First-principles data

MgFeCrO4 (space group No. 74) by harmonic phonons in HSE06 (as a correction to r2SCAN's, with PBEsol+U's Born charges) -> vibrational contribution to the entropy at T = 298 K at the HSE06 level 104.3 J/(mol K), lattice heat capacity at 298 K from HSE06 harmonic phonons 127.4 J/(mol K), ω_upper/ω_lower of the lowest phonon gap (HSE06, 1 if none) 1.03, HSE06 highest zone-center phonon frequency without the non-analytical correction 681 cm^-1, largest imaginary phonon frequency (HSE06, given as negative, 0 if none) 0 cm^-1, HSE06 frequency of the softest zone-centre optic mode (negative when imaginary) 153 cm^-1
ordered MgSe0.5S0.5 (space group No. 115) by harmonic phonons in HSE06 (as a correction to r2SCAN's) -> vibrational contribution to the entropy at T = 298 K at the HSE06 level 57.4 J/(mol K), lattice heat capacity at 298 K from HSE06 harmonic phonons 44.8 J/(mol K), ω_upper/ω_lower of the lowest phonon gap (HSE06, 1 if none) 1.15, HSE06 highest zone-center phonon frequency without the non-analytical correction 330 cm^-1, largest imaginary phonon frequency (HSE06, given as negative, 0 if none) 0 cm^-1, HSE06 frequency of the softest zone-centre optic mode (negative when imaginary) 108 cm^-1
ScVO3 (space group No. 62) by harmonic phonons in HSE06 (with PBEsol+U's Born charges) -> vibrational contribution to the entropy at T = 298 K at the HSE06 level 82.5 J/(mol K), lattice heat capacity at 298 K from HSE06 harmonic phonons 93.5 J/(mol K), ω_upper/ω_lower of the lowest phonon gap (HSE06, 1 if none) 1, HSE06 highest zone-center phonon frequency without the non-analytical correction 722 cm^-1, largest imaginary phonon frequency (HSE06, given as negative, 0 if none) 0 cm^-1, HSE06 frequency of the softest zone-centre optic mode (negative when imaginary) 111 cm^-1
orthorhombic LaFeO3 (space group No. 62) by harmonic phonons in HSE06 (as a correction to r2SCAN's, with PBEsol+U's Born charges) -> vibrational contribution to the entropy at T = 298 K at the HSE06 level 108.5 J/(mol K), lattice heat capacity at 298 K from HSE06 harmonic phonons 101.5 J/(mol K), ω_upper/ω_lower of the lowest phonon gap (HSE06, 1 if none) 1.1, HSE06 highest zone-center phonon frequency without the non-analytical correction 678 cm^-1, largest imaginary phonon frequency (HSE06, given as negative, 0 if none) 0 cm^-1, HSE06 frequency of the softest zone-centre optic mode (negative when imaginary) 85 cm^-1; vs expt.: highest zone-centre phonon 641.9 cm⁻¹ (powder, 80 K, Raman)
double perovskite Ba2MnMoO6 by harmonic phonons in HSE06 (as a correction to r2SCAN's, with PBEsol+U's Born charges) -> vibrational contribution to the entropy at T = 298 K at the HSE06 level 250 J/(mol K), lattice heat capacity at 298 K from HSE06 harmonic phonons 205 J/(mol K), ω_upper/ω_lower of the lowest phonon gap (HSE06, 1 if none) 1.2, HSE06 highest zone-center phonon frequency without the non-analytical correction 803 cm^-1, largest imaginary phonon frequency (HSE06, given as negative, 0 if none) 0 cm^-1, HSE06 frequency of the softest zone-centre optic mode (negative when imaginary) 90 cm^-1
Li7NbO6 (space group R3) by harmonic phonons in HSE06 (as a correction to r2SCAN's) -> vibrational contribution to the entropy at T = 298 K at the HSE06 level 200 J/(mol K), lattice heat capacity at 298 K from HSE06 harmonic phonons 249 J/(mol K), ω_upper/ω_lower of the lowest phonon gap (HSE06, 1 if none) 1.04, HSE06 highest zone-center phonon frequency without the non-analytical correction 753 cm^-1, largest imaginary phonon frequency (HSE06, given as negative, 0 if none) 0 cm^-1, HSE06 frequency of the softest zone-centre optic mode (negative when imaginary) 184 cm^-1
Pb3TiO5 (space group P21) by harmonic phonons in HSE06 (as a correction to r2SCAN's) -> vibrational contribution to the entropy at T = 298 K at the HSE06 level 273.6 J/(mol K), lattice heat capacity at 298 K from HSE06 harmonic phonons 187.2 J/(mol K), ω_upper/ω_lower of the lowest phonon gap (HSE06, 1 if none) 1.02, HSE06 highest zone-center phonon frequency without the non-analytical correction 784 cm^-1, largest imaginary phonon frequency (HSE06, given as negative, 0 if none) 0 cm^-1, HSE06 frequency of the softest zone-centre optic mode (negative when imaginary) 28 cm^-1
spinel ZnGa2O4 (space group No. 227) by harmonic phonons in HSE06 (as a correction to r2SCAN's) -> vibrational contribution to the entropy at T = 298 K at the HSE06 level 121.1 J/(mol K), lattice heat capacity at 298 K from HSE06 harmonic phonons 131.6 J/(mol K), ω_upper/ω_lower of the lowest phonon gap (HSE06, 1 if none) 1.03, HSE06 highest zone-center phonon frequency without the non-analytical correction 716 cm^-1, largest imaginary phonon frequency (HSE06, given as negative, 0 if none) 0 cm^-1, HSE06 frequency of the softest zone-centre optic mode (negative when imaginary) 135 cm^-1; vs expt.: highest zone-centre phonon 706 cm⁻¹ (powder, Raman)
Sr6CdHf(BO3)6 (space group No. 148) by harmonic phonons in HSE06 (as a correction to r2SCAN's) -> vibrational contribution to the entropy at T = 298 K at the HSE06 level 656 J/(mol K), lattice heat capacity at 298 K from HSE06 harmonic phonons 547 J/(mol K), ω_upper/ω_lower of the lowest phonon gap (HSE06, 1 if none) 1.41, HSE06 highest zone-center phonon frequency without the non-analytical correction 1366 cm^-1, largest imaginary phonon frequency (HSE06, given as negative, 0 if none) 0 cm^-1, HSE06 frequency of the softest zone-centre optic mode (negative when imaginary) 69 cm^-1
SrGd2O4 (space group No. 62) by harmonic phonons in HSE06 (as a correction to r2SCAN's, with PBEsol's Born charges) -> vibrational contribution to the entropy at T = 298 K at the HSE06 level 179.9 J/(mol K), lattice heat capacity at 298 K from HSE06 harmonic phonons 149.1 J/(mol K), ω_upper/ω_lower of the lowest phonon gap (HSE06, 1 if none) 1.1, HSE06 highest zone-center phonon frequency without the non-analytical correction 608 cm^-1, largest imaginary phonon frequency (HSE06, given as negative, 0 if none) 0 cm^-1, HSE06 frequency of the softest zone-centre optic mode (negative when imaginary) 47 cm^-1
Cu2ZnSiTe2Se2 (space group C2) by harmonic phonons in HSE06 (as a correction to r2SCAN's) -> vibrational contribution to the entropy at T = 298 K at the HSE06 level 296.8 J/(mol K), lattice heat capacity at 298 K from HSE06 harmonic phonons 187.2 J/(mol K), ω_upper/ω_lower of the lowest phonon gap (HSE06, 1 if none) 1.77, HSE06 highest zone-center phonon frequency without the non-analytical correction 397 cm^-1, largest imaginary phonon frequency (HSE06, given as negative, 0 if none) 0 cm^-1, HSE06 frequency of the softest zone-centre optic mode (negative when imaginary) 60 cm^-1
V4O7 (space group P-1) by harmonic phonons in HSE06 (with PBEsol+U's Born charges) -> vibrational contribution to the entropy at T = 298 K at the HSE06 level 163 J/(mol K), lattice heat capacity at 298 K from HSE06 harmonic phonons 199 J/(mol K), ω_upper/ω_lower of the lowest phonon gap (HSE06, 1 if none) 1.01, HSE06 highest zone-center phonon frequency without the non-analytical correction 828 cm^-1, largest imaginary phonon frequency (HSE06, given as negative, 0 if none) 0 cm^-1, HSE06 frequency of the softest zone-centre optic mode (negative when imaginary) 167 cm^-1; vs expt.: standard entropy 218 J/(mol K) (298 K)
wurtzite CdO (space group No. 186) by HSE06, harmonic -> vibrational contribution to the entropy at T = 298 K at the HSE06 level 57.0 J/(mol K), ω_upper/ω_lower of the lowest phonon gap (HSE06, 1 if none) 1.66, HSE06 highest zone-center phonon frequency without the non-analytical correction 456 cm^-1, largest imaginary phonon frequency (HSE06, given as negative, 0 if none) 0 cm^-1, HSE06 frequency of the softest zone-centre optic mode (negative when imaginary) 63 cm^-1, average phonon frequency (HSE06) 256 cm^-1; vs expt.: CdO (monteponite, Fm-3m): standard entropy 54.8 J/(mol K) (298.15 K); CdO (rocksalt, Fm-3m): highest zone-centre phonon 262 cm⁻¹ (infrared measurements)
α-CoV2O6 by harmonic phonons in HSE06 (with PBEsol+U's Born charges) -> vibrational contribution to the entropy at T = 298 K at the HSE06 level 174.6 J/(mol K), lattice heat capacity at 298 K from HSE06 harmonic phonons 162.0 J/(mol K), ω_upper/ω_lower of the lowest phonon gap (HSE06, 1 if none) 1.06, HSE06 highest zone-center phonon frequency without the non-analytical correction 1030 cm^-1, largest imaginary phonon frequency (HSE06, given as negative, 0 if none) 0 cm^-1, HSE06 frequency of the softest zone-centre optic mode (negative when imaginary) 82 cm^-1
Ca3Sn2O7 (space group No. 36) by harmonic phonons in HSE06 (as a correction to r2SCAN's) -> vibrational contribution to the entropy at T = 298 K at the HSE06 level 238 J/(mol K), lattice heat capacity at 298 K from HSE06 harmonic phonons 238 J/(mol K), ω_upper/ω_lower of the lowest phonon gap (HSE06, 1 if none) 1.09, HSE06 highest zone-center phonon frequency without the non-analytical correction 723 cm^-1, largest imaginary phonon frequency (HSE06, given as negative, 0 if none) 0 cm^-1, HSE06 frequency of the softest zone-centre optic mode (negative when imaginary) 97 cm^-1
orthorhombic DyAlO3 by harmonic phonons in HSE06 (as a correction to r2SCAN's) -> vibrational contribution to the entropy at T = 298 K at the HSE06 level 82.5 J/(mol K), lattice heat capacity at 298 K from HSE06 harmonic phonons 90.0 J/(mol K), ω_upper/ω_lower of the lowest phonon gap (HSE06, 1 if none) 1.17, HSE06 highest zone-center phonon frequency without the non-analytical correction 743 cm^-1, largest imaginary phonon frequency (HSE06, given as negative, 0 if none) 0 cm^-1, HSE06 frequency of the softest zone-centre optic mode (negative when imaginary) 100 cm^-1
spinel MnGa2O4 by harmonic phonons in HSE06 (as a correction to r2SCAN's, with PBEsol+U's Born charges) -> vibrational contribution to the entropy at T = 298 K at the HSE06 level 123.9 J/(mol K), lattice heat capacity at 298 K from HSE06 harmonic phonons 133.0 J/(mol K), ω_upper/ω_lower of the lowest phonon gap (HSE06, 1 if none) 1.06, HSE06 highest zone-center phonon frequency without the non-analytical correction 712 cm^-1, largest imaginary phonon frequency (HSE06, given as negative, 0 if none) 0 cm^-1, HSE06 frequency of the softest zone-centre optic mode (negative when imaginary) 138 cm^-1
SrRh2O4 (space group P2/c) by harmonic phonons in HSE06 (as a correction to r2SCAN's) -> vibrational contribution to the entropy at T = 298 K at the HSE06 level 126.7 J/(mol K), lattice heat capacity at 298 K from HSE06 harmonic phonons 130.2 J/(mol K), ω_upper/ω_lower of the lowest phonon gap (HSE06, 1 if none) 1.15, HSE06 highest zone-center phonon frequency without the non-analytical correction 641 cm^-1, largest imaginary phonon frequency (HSE06, given as negative, 0 if none) 0 cm^-1, HSE06 frequency of the softest zone-centre optic mode (negative when imaginary) 95 cm^-1
MgFeGe2O6 (space group C2/c) by harmonic phonons in HSE06 (with PBEsol+U's Born charges) -> vibrational contribution to the entropy at T = 298 K at the HSE06 level 172 J/(mol K), lattice heat capacity at 298 K from HSE06 harmonic phonons 182 J/(mol K), ω_upper/ω_lower of the lowest phonon gap (HSE06, 1 if none) 1.04, HSE06 highest zone-center phonon frequency without the non-analytical correction 849 cm^-1, largest imaginary phonon frequency (HSE06, given as negative, 0 if none) 0 cm^-1, HSE06 frequency of the softest zone-centre optic mode (negative when imaginary) 111 cm^-1
Y3VO6 (space group R-3) by harmonic phonons in HSE06 (with PBEsol+U's Born charges) -> vibrational contribution to the entropy at T = 298 K at the HSE06 level 191 J/(mol K), lattice heat capacity at 298 K from HSE06 harmonic phonons 198 J/(mol K), ω_upper/ω_lower of the lowest phonon gap (HSE06, 1 if none) 1.02, HSE06 highest zone-center phonon frequency without the non-analytical correction 644 cm^-1, largest imaginary phonon frequency (HSE06, given as negative, 0 if none) 0 cm^-1, HSE06 frequency of the softest zone-centre optic mode (negative when imaginary) 112 cm^-1